{"formula": "cubic Al₄La₃O₁₂Y", "sg": "#229", "xc": "PET-OMat-S (machine-learned potential)", "remark": "without LO-TO splitting", "highest Γ-point phonon frequency [1/cm]": 738}
{"formula": "orthorhombic InNbO₆W", "sg": "#74", "xc": "DFT-r2SCAN", "remark": "without LO-TO splitting", "highest Γ-point phonon frequency [1/cm]": 958}
{"formula": "trigonal AlNO₄", "sg": "#154", "xc": "DFT-PBEsol", "remark": "without LO-TO splitting", "highest Γ-point phonon frequency [1/cm]": 1047}
{"formula": "tetragonal iridium dioxide (IrO₂)", "sg": "#136", "xc": "PET-OMAD-S (machine-learned potential)", "remark": "without LO-TO splitting", "highest Γ-point phonon frequency [1/cm]": 774, "experimental value": "highest zone-centre phonon = 752 cm⁻¹ (rutile, Raman scattering)"}
{"formula": "cubic STeW", "sg": "#216", "xc": "PET-OMAD-S (machine-learned potential)", "remark": "without LO-TO splitting", "highest Γ-point phonon frequency [1/cm]": 414}
{"formula": "tetragonal BGaP₂", "sg": "#115", "xc": "PET-OMAD-S (machine-learned potential)", "remark": "without LO-TO splitting", "highest Γ-point phonon frequency [1/cm]": 661}
{"formula": "monoclinic lithium hexafluorozirconate (Li₂ZrF₆)", "sg": "#15", "xc": "DFT-r2SCAN", "remark": "without LO-TO splitting", "highest Γ-point phonon frequency [1/cm]": 564}
{"formula": "α-ThSi2-type calcium disilicide", "xc": "DFT-PBEsol", "remark": "without LO-TO splitting", "highest Γ-point phonon frequency [1/cm]": 471, "experimental value": "CaSi2 (layered Zintl phase, R-3m): highest zone-centre phonon = 415 cm⁻¹ (powder, Raman spectroscopy)"}
{"formula": "quicklime (CaO)", "case": "at 20 GPa", "xc": "DFT-PBEsol", "remark": "without LO-TO splitting", "highest Γ-point phonon frequency [1/cm]": 368, "experimental value": "CaO (Fm-3m) at ambient pressure: highest zone-centre phonon = 311 cm⁻¹"}
{"formula": "tetragonal C₃MoNbTa", "sg": "#107", "xc": "DFT-PBEsol", "remark": "without LO-TO splitting", "highest Γ-point phonon frequency [1/cm]": 674}
{"formula": "BeP2O6", "sg": "C2/m", "xc": "r2SCAN+rVV10", "remark": "without LO-TO splitting", "highest Γ-point phonon frequency [1/cm]": 1356}
{"formula": "CuAu-ordered In₀.₅Ga₀.₅P", "sg": "#115", "xc": "r2SCAN+rVV10", "remark": "without LO-TO splitting", "highest Γ-point phonon frequency [1/cm]": 349, "experimental value": "In0.5Ga0.5P (alloy, F-43m): highest zone-centre phonon = 372 cm⁻¹ (infrared transmission)"}